First-principles data

C26H16O2 in P2/c by HSE06+D3(BJ) -> calculated minimum direct band gap 3.348 eV
ordered Cs1.5Rb0.5LiP in Pm, +1.5% uniaxial strain parallel to [100] by DFT-HSE06 -> calculated minimum direct band gap 1.589 eV
Sn3Si3N8 in C2, +1.5% uniaxial strain along [001] by DFT-HSE06 -> calculated minimum direct band gap 2.965 eV, strain energy 1.403 meV per atom, σ (uniaxial, tension positive) 2.547 GPa
C6H4F8N2O6 in P-1, -0.5% uniaxial strain parallel to [100] by vdW-DF3-opt2 -> calculated minimum direct band gap 4.387 eV
Y2SeO5 in Aem2 by DFT-PBEsol -> calculated minimum direct band gap 3.296 eV
In2BaP2 in R-3m by DFT-PBEsol (remark: doubtful: the gap is so narrow that the bands may be crossed or inverted) -> calculated minimum direct band gap 0.042 eV
Ag2Ca2SeTeF2 in P4mm by PBE0 -> calculated minimum direct band gap 2.482 eV, Hill-averaged shear modulus GH 26.65 GPa, Young's modulus (Voigt–Reuss–Hill average) 69.43 GPa, elastic stiffness constant C11 102.6 GPa, elastic stiffness constant C12 39.25 GPa, elastic stiffness constant C13 41.77 GPa
ordered GaTe0.5Se0.5 in R3m, ε_biax = +3% in the (0001) plane, all other strains zero by DFT (LDA) -> calculated minimum direct band gap 0.421 eV; vs measured: GaTe0.5Se0.5 (alloy, monoclinic, C2/m): band gap = 1.8 eV (nanostructure, photoluminescence)
AuPF6 in Fm-3m by AM05 -> calculated minimum direct band gap 1.366 eV
ordered AlTe0.5Se0.5 in P-6m2 by DFT (LDA) -> calculated minimum direct band gap 1.134 eV
BiGa2SbO8 in Cmmm by revPBE0 -> calculated minimum direct band gap 2.374 eV
TaCs2OI4Br in I4mm by DFT-HSE06 -> calculated minimum direct band gap 2.141 eV
ScSbSe3 in P2_1/m by TASK -> calculated minimum direct band gap 1.437 eV
Ag3AsS4 in I-42m by TASK -> calculated minimum direct band gap 1.280 eV
Bi2CaO6 in P-31m by DFT-HSE06 -> calculated minimum direct band gap 3.020 eV
ordered In0.4Al0.6As in Imm2 by DFT-HSE06 -> calculated minimum direct band gap 1.749 eV
ordered PbSe0.5S1.5 in Pmc2_1 by DFT-HSE06 -> calculated minimum direct band gap 1.219 eV, median of the energy distribution of optical transitions 4.085 eV
ordered YAl0.5In0.5O3 in Cm, biaxial ε∥ = -2%, (100) plane by N12-SX -> calculated minimum direct band gap 4.814 eV
4H-SiC, P63mc symmetry prior to optimization by GFN1-xTB (tight binding) -> calculated minimum direct band gap 3.118 eV; vs measured: SiC (cubic, F-43m): smallest direct gap = 6.0 eV (300 K)
Pd2La2O5 in P4_2/m, +3% [001]/[110] shear strain by DFT-HSE06 -> calculated minimum direct band gap 2.966 eV
NaSrCoH6 in F-43m by TASK -> calculated minimum direct band gap 2.820 eV
GeS2 in I-42d, ε_biax = +2% in the (100) plane, all other strains zero by DFT-r2SCAN -> calculated minimum direct band gap 3.087 eV
C9H5N in P-1, biaxial ε∥ = +3%, (010) plane by HLE17 (remark: doubtful: the cell may not be fully relaxed) -> calculated minimum direct band gap 3.199 eV
ordered In0.5Al0.5N in Pmn2_1, +1.6% uniaxial strain parallel to [010] by DFT (LDA) -> calculated minimum direct band gap 1.106 eV; vs measured: In0.5Al0.5N (alloy, wurtzite, P63mc): optical gap = 2.56 eV (film, sputtered on sapphire, degenerate n-type 10^20-10^21 cm-3, Burstein-Moss shifted)